DFT results

Formula, Method, Calculated least direct gap [eV], Density [g/cm³], Energy above competing phases [meV/atom], expt.
hexagonal lithium peroxide, HSE06, 4.68, 2.38, -5, "optical gap = 3.0 eV (powder, 295 K, UV/Vis diffuse reflectance), density = 2.31 g/cm³"